crystal	symmetry	system	theory	remark	volume [Å^3/atom]	lab value
In3MgY4	I4/mmm, No. 139	-	r2SCAN	-	27	-
Bi2YbO4Cl	P4/mmm, No. 123	-	r2SCAN	-	16	volume = 16.21 Å³/atom (diffraction)
ZnMg2O3	I4/mmm, No. 139	P = 4 GPa	r2SCAN	-	9	-
Ho2Rb3SbTe6	C2/m, No. 12	-	r2SCAN+rVV10	-	37	-
Al2InNP2	I-4m2, No. 119	-	r2SCAN	-	18	-
ScBN2	Pmma, No. 51	-	rev-vdW-DF2	-	10	-
Ni8YSi3	C2/c, No. 15	-	r2SCAN	-	12	-
NbRuNiAl	I-4m2	at 4 GPa	r2SCAN	-	14	-
Al2AgNaS4	I-4, No. 82	-	HSE06	doubtful: two programs disagree under PBEsol	22	-
VGa2NiO6	C2/c, No. 15	-	r2SCAN+U	-	11	-
Pt3W5	Cmmm, No. 65	-	r2SCAN	-	15	-
TiIr2Ga	I4/mmm	-3% uniaxial strain along [001]	PET-OMat-S (machine-learned potential)	-	15	-